Task: estimate the r²SCAN result for Ca3Cu4Zn2 in C2/m, No. 12.
Answer: real part of the dielectric constant at a wavelength of 633 nm -11 and imaginary part of the dielectric function at 633 nm 7.6

Task: estimate the r²SCAN+rVV10 result for C7H14N4OS in P-1, No. 2.
Answer: DOS effective mass md* of the conduction band 5.5 m0, effective density of states for electrons at T = 300 K 3.3e+20 per cm³, energy separation to the next conduction band 0.02 eV, hole eff. mass 43 m0, density of states effective mass of holes 17 m0 and effective density of states at the valence band edge at 300 K 1.7e+21 per cm³

Q: What does HSE give for RbCaCeCl6 in P-31c?
A: The calculated energy gap is 4.85 eV.

Task: estimate the r²SCAN result for La2Pt4Si3Sb in P-4m2, No. 115 (remark: metallic, and in good metals electrons carry most of the heat).
Answer: B/G 3.25, longitudinal acoustic velocity 4.30 km s⁻¹, transverse elastic wave velocity vt 2.01 km s⁻¹, Debye velocity 2.26 km s⁻¹, Debye characteristic temperature 250 K and κ_min 0.64 W/m-K

Q: What does GGA-PBEsol give for UCd2P2O10 in C2/m, No. 12 (remark: without LO-TO splitting)?
A: The highest-frequency Γ mode without LO–TO splitting is 1049 cm⁻¹.

Q: What does r²SCAN give for Mg6NiCoO8 in P4/mmm, No. 123?
A: The mean Ni spin moment together with the spin it induces in its surroundings is 1.81 μ_B and the mean Co spin moment together with the spin it induces in its surroundings is 2.84 μ_B.

Task: estimate the r²SCAN+rVV10 with HSE06 band edges result for face-centered cubic Au(111)/zircon-type ThSiO4(110) (remark: this method failed a lab check: a barrier's change between two metals on one substrate).
Answer: ΦBn 3.12 eV and ΦBp 3.68 eV

Task: estimate the r²SCAN+U result for TaVO4 in C2/m, No. 12.
Answer: one-dimensional rms displacement of Ta atoms at 298 K 0.056 Å, one-dimensional rms displacement of V atoms at 298 K 0.062 Å and one-dimensional rms displacement of O atoms at 298 K 0.081 Å

Q: What does r²SCAN give for Fe5Si in C2/m?
A: The density of states at the Fermi level is 0.47 per eV per atom.

Task: estimate the r²SCAN result for NbVNiPt in Pmmm, No. 47.
Answer: width of the hyperbolic region 0.00 eV and average interband dielectric loss factor ε″ over the 800–2500 nm band 47

Task: estimate the r²SCAN result for Ca2Ag7Zn in P-4m2.
Answer: intraband plasma frequency 5.32 eV, root-mean-square Fermi velocity 7.66 ×10⁵ m/s, ρ0λ product 14.5 ×10⁻¹⁶ Ω m², minimum unscreened plasma frequency 4.92 eV, ωp,max 6.05 eV and ρ0λ along the best axis 11.6 ×10⁻¹⁶ Ω m²

Q: What does r²SCAN+rVV10 give for La2SbSe in P4/mmm, No. 123?
A: The shear modulus is 36.2 GPa, the Young modulus is 91.6 GPa, the Poisson's ratio ν is 0.26, the density ρ is 6.29 g/cm^3, the modulus of hydrostatic compression is 64.9 GPa and the universal anisotropy factor AU is 1.9.

Q: What does r²SCAN give for V3AlC in Cmcm, No. 63?
A: The wavenumber shift per unit pressure of the highest-lying mode is 2.8 cm-1/GPa, the Grüneisen constant of the highest-frequency vibration is 0.68 and the K0 is 172 GPa.

Q: What does HSE give for Mg4ZnSe5 in R3m, No. 160?
A: The calculated smallest valence-to-conduction band separation at the same k-point is 3.05 eV and the calculated SOC-corrected band gap is 2.92 eV.

Task: estimate the r²SCAN result for Pd4Cu3 in C2/m, No. 12 (remark: elastically unstable).
Answer: density ρ 10.6 g/cm^3

Q: What does r²SCAN give for Ba2AuGa4Ge3 in P-4m2, No. 115?
A: The density of states at the Fermi level is 0.35 per eV per atom.

Task: estimate the optB88-vdW result for the (100) surface of Hf2Zr2CN in Cmmm (15.1 Å film).
Answer: near-Fermi-level density of states (DOS, window half-width ≈ 0.2 eV) 0.640 states/eV per atom

Task: estimate the r²SCAN result for ZnGeTeO6 in P312 (remark: signs depend on the cell's orientation).
Answer: Pockels tensor component r22 (electronic part) 0.28 pm/V and Pockels tensor component r41 (electronic part) 0.00 pm/V

Task: estimate the r²SCAN+rVV10 result for NaYbSe2 in P6_3/mmc, No. 194.
Answer: net magnetic moment μ 0.00 μB/atom
Experimentally, NaYbSe2 (R-3m) has a saturation moment per atom of 0.375 μB (single crystal, in a saturating field, in the basal plane, 0.47 K, high-field magnetization).

Task: estimate the LDA result for NbPt in P4/mmm, No. 123.
Answer: volume per atom 15.5 A^3/atom

Q: What does HSE give for CdHgO2 in P4/mmm, No. 123?
A: The calculated energy gap is 0.00 eV.

Task: estimate the r²SCAN result for HfZr2Pd9 in P4/mmm.
Answer: formation energy from the elements -0.83 eV per atom

Q: What does r²SCAN+rVV10 give for Cs3RhCl7 in P4/mbm, No. 127?
A: The shortest Rh–Cl bond length is 2.31 Å and the shortest Cs–Cl bond length is 3.41 Å.

Q: What does r²SCAN+rVV10 give for K2Ba in P6_3/mmc, No. 194?
A: The density ρ is 1.67 g/cm^3, the cohesion energy is 1.31 eV per atom and the N(EF) is 0.743 per eV per atom.

Q: What does r²SCAN with HSE06 band edges give for substitutional Al on the Sn site in Ca2SnO4 in Pbam, No. 55?
A: The emission linewidth at 300 K for electron capture by the 0 charge state is 0.76 eV.

Q: What does rSCAN give for CrB-type TaB (-0.8% biaxial strain in the (001) plane)?
A: The near-Fermi-level density of states (DOS, window half-width ≈ 0.2 eV) is 0.196 states/eV per atom and the Fermi velocity averaged over the Fermi surface is 6.787 10⁵ m/s.

Task: estimate the r²SCAN result for Fe2PtGe in P4/mmm, No. 123.
Answer: magnitude of the Fe spin magnetic moment with spin-orbit coupling 2.97 μ_B and total ms (with SOC) 5.76 μB per formula unit

Task: estimate the r²SCAN result for β-AlH3 (at 600 K).
Answer: frequency at which the normalised accumulated lattice thermal conductivity reaches 50% 120 cm⁻¹ and frequency at which the normalised accumulated lattice thermal conductivity reaches 90% 221 cm⁻¹

Task: estimate the r²SCAN result for SrCu4Ga4 in I4/m, No. 87.
Answer: real part of the dielectric constant at a wavelength of 633 nm -3.8 and imaginary part of the dielectric function at 633 nm 31

Q: What does r²SCAN+rVV10 with HSE06 band edges give for substitutional Se on the S site in BS2 in P2_1/c, No. 14 (site 4e at 0.39 0.74 0.78)?
A: The number of unpaired electrons (q = 0) is 0.00 and the number of unpaired electrons (q = -1) is 1.

Q: What does r²SCAN+U give for La3YFe4O12 in Pm, No. 6?
A: The calculated smallest valence-to-conduction band separation at the same k-point is 2.68 eV.

Task: estimate the r²SCAN result for a neutral Cu monovacancy in stannite-type Cu2HgSnS4 (Cu-rich).
Answer: formation energy without structural relaxation 0.91 eV and total moment difference (final − initial) 0.0 μ_B